DFT results

With DFT-PBEsol, we obtain for ScPt2Sn in Fm-3m a cell volume per atom of 17.4 Å³ per atom. As measured, it has a volume of 17.28 Å³/atom (diffraction).